Crystal; Symmetry; System; Method; Remark; Result; measured
NH4SbF6; C2/c; Sb-121 Moessbauer spectrometry; r2SCAN+rVV10; -; "Sb isomer shift δ (vs. InSb) 9.93 mm/s; antimony nuclear quadrupole coupling e²Qq 1.09 mm/s; Sb-site Vzz -2.49 ×10²¹ V/m²; asymmetry parameter of the electric field gradient at Sb 0.70"; -
ZrNi6Al; P4/mmm; +3% biaxial strain in (110), no Poisson relaxation; EAM (force field); -; frequency of the lowest Γ-point optical mode (negative values denote imaginary frequencies) 91.97 cm^-1; -
Sc3ZrSi8; Pmm2; -; r2SCAN meta-GGA; -; "unscreened plasma frequency 4.48 eV; rms Fermi velocity ⟨v_F²⟩^(1/2) 6.56 ×10⁵ m/s; interconnect figure of merit ρλ 17.1 ×10⁻¹⁶ Ω m²; plasma frequency along the direction where it is lowest 2.57 eV; max. plasma freq. 5.29 eV; resistivity × MFP along the best axis 12.5 ×10⁻¹⁶ Ω m²"; -
SnPb2Si13; P-42m; under biaxial strain of -2.4% in the (001) plane; GFN1-xTB (tight binding); -; "total energy per atom referenced to zero strain 9.175 meV/atom; average of the two in-plane principal stresses (tension taken as positive) -2.484 GPa"; -
spinel magnesium scandium sulfide; -; aluminum replacing magnesium (AlMg), defect formation energy minimized over growth conditions; r2SCAN with HSE06 band edges; -; "defect formation energy at the valence band maximum (q = +1) -2.10 eV; defect formation energy at the valence band maximum (q = 0) 0.49 eV"; -
Sr3SnGe3; Cmcm; -; r2SCAN meta-GGA; -; ΔEf -0.63 eV/atom; -
Zr4GaSnC2; P-6m2; -; r2SCAN meta-GGA; -; "minimum Zr–C interatomic distance 2.31 Å; minimum Zr–Ga interatomic distance 2.97 Å; minimum Zr–Sn interatomic distance 3.11 Å"; -
ZrPdSi; Pnma; -; r2SCAN meta-GGA; -; "Zr-site Vzz -3.50 ×10²¹ V/m²; asymmetry parameter of the electric field gradient at Zr 0.15; absolute value of the nuclear quadrupole coupling constant of zirconium 14.9 MHz; highest nuclear quadrupole resonance frequency of zirconium 4.45 MHz; Si-site Vzz 2.02 ×10²¹ V/m²; asymmetry parameter of the electric field gradient at Si 0.16"; -
monolayer PtSSe stacked on monolayer MoTe2; -; -; HSE06 with r2SCAN's spin-orbit shift; -; "computed band gap Eg of MoTe2 1.367 eV; computed band gap Eg of PtSSe 2.111 eV"; -
Au2CuZn4; R-3m; -; GGA-PBEsol; -; incompressibility 118 GPa; -
Mn4Nb2O9; P-3c1; -; r2SCAN+U; -; "slope of ω(P) for the highest-energy phonon 2.3 cm-1/GPa; Grüneisen parameter of the highest-frequency mode 0.47; smallest Gruneisen parameter of phonon modes at 50 cm-1 and above 0.05; B0 154 GPa"; bulk modulus = 145.9 GPa (powder, high-pressure synchrotron XRD)
indium(III) oxide (In2O3); Pbcn; under uniaxial strain of -1.5% in the [010] direction; r2SCAN meta-GGA; -; static dielectric constant 13.5; -
double perovskite Sr2InTaO6; -; vacancy on the indium sublattice (VIn); HSE06 hybrid DFT; -; transition level (+1/+3) below Ec 4.55 eV; -
Y5IrS4; I4/mmm; -; r2SCAN meta-GGA; -; "modulus of rigidity (G) 49.8 GPa; Young's modulus 127 GPa; Poisson's ratio 0.27; crystal density 5.82 g/cc; bulk modulus 91.7 GPa; universal anisotropic index 0.86"; -
YPtSi; I41md; -; r2SCAN meta-GGA; -; "CIELAB lightness 78; colour parameter a* -2; b* (CIELAB color) 17; chroma C* 17"; -
Y4As2PTe; P2/m; -; r2SCAN+rVV10; -; "P-site Vzz 0.29 ×10²¹ V/m²; asymmetry parameter of the electric field gradient at P 0.38; Te-site Vzz -2.00 ×10²¹ V/m²; asymmetry parameter of the electric field gradient at Te 0.52"; -
CdZn4Te4Se; Imm2; F on Se's site, in the growth that favours it most; r2SCAN+rVV10 with HSE06 band edges; -; "defect formation energy at the valence band maximum (q = +1) 0.41 eV; defect formation energy at the valence band maximum (q = 0) 1.79 eV; defect formation energy at the valence band maximum (q = -1) 2.67 eV"; -
Y4AlSiO8N; P21/c; -; r2SCAN meta-GGA; -; "electron effective mass at 14° from [10−1] 0.65 m_0; me* perpendicular to that axis 0.56 m_0"; -
polar orthorhombic hafnia; Pca21; pair made of magnesium replacing hafnium and tantalum replacing hafnium (MgHf–TaHf); r2SCAN meta-GGA; "some electrons of Mg_Hf–Ta_Hf(-5) may be the host's own; Mg_Hf–Ta_Hf(-5) may not be converged"; metastable transition level (-5/-4) above Ev 4.65 eV; -
C12H11N3O; P21; -; HSE06 hybrid DFT; -; "computed minimum direct energy gap 3.01 eV; computed band-gap energy (incl. SOC) 2.86 eV"; -
Nb3SI6Br; P3m1; -; r2SCAN meta-GGA; -; bandgap (r2SCAN, SOC not included) 0.67 eV; -
crystalline RuTi–a-Al2O3 interface, with 4.5 interfacial O atoms per nm²; -; -; r2SCAN with HSE06 band edges; "a learned potential made the glass; doubtful"; Schottky barrier to the valence band 4.264 eV; -
Ti2VIr; P42/mmc; -; r2SCAN meta-GGA; -; N(EF) 0.77 per eV per atom; -
Zr3Si(110) deposited on Gd2O3(110); -; -; r2SCAN+rVV10; -; "shortest film–substrate distance 2.04 Å; interfacial dipole 1.58 eV"; -
Mg3HgO4; Cmmm; lanthanum replacing mercury (LaHg), at the chemical potentials of the host's decomposition phases; r2SCAN with HSE06 band edges; further charges may be stable; defect formation energy at the valence band maximum (q = 0) 2.24 eV; -
C14H9O10S2Yb; P-1; -; r2SCAN+rVV10; -; "C44 18.1 GPa; C55 23.1 GPa; C66 13.7 GPa; C14 -8.9 GPa; C15 -7.7 GPa; C16 4.6 GPa"; -
Y2FeO5; Pnma; absolute temperature 300 K; r2SCAN+U; -; "lattice thermal conductivity (κl) along [100] 4.2 W/mK; b-direction phonon thermal conductivity kph 8.5 W/mK; lattice thermal conductivity along the c axis 4.2 W/mK"; -
GdSnGe; Cmcm; -; r2SCAN meta-GGA; -; "CIELAB lightness 76; colour parameter a* 2; b* (CIELAB color) 3; chroma C* 4"; -
MoV2N; P4/nmm; -; PBEsol+DMFT; -; "maximum PM-phase persistent d-shell moment 0.234 μB; maximum instantaneous local moment of a d shell 1.902 μB; quasiparticle mass enhancement 1.270"; -
Fm-3m HfO2(111) on F-43m GaN(110); -; -; r2SCAN+rVV10 with HSE06 band edges; -; "band offset VBM(HfO2) − VBM(GaN) -1.10 eV; band offset CBM(HfO2) − CBM(GaN) 1.33 eV"; the interface of GaN with HfO2: valence band offset = 0.3 eV (in size), conduction band offset = 0.9 eV (HfO2's edge is the higher, PEALD HfO2, XPS)
UNiGe; Pnma; -; r2SCAN meta-GGA; -; "Ni-site Vzz 2.74 ×10²¹ V/m²; asymmetry parameter of the electric field gradient at Ni 0.47; absolute value of the nuclear quadrupole coupling constant of nickel 10.8 MHz; highest nuclear quadrupole resonance frequency of nickel 5.57 MHz; Ge-site Vzz 2.96 ×10²¹ V/m²; asymmetry parameter of the electric field gradient at Ge 0.50"; -
SrZn2Sb2; Pnma; -; r2SCAN+rVV10; -; cell volume per atom 26.0 Å^3/atom; SrZn2Sb2 (P-3m1): volume = 27.06 Å³/atom (diffraction)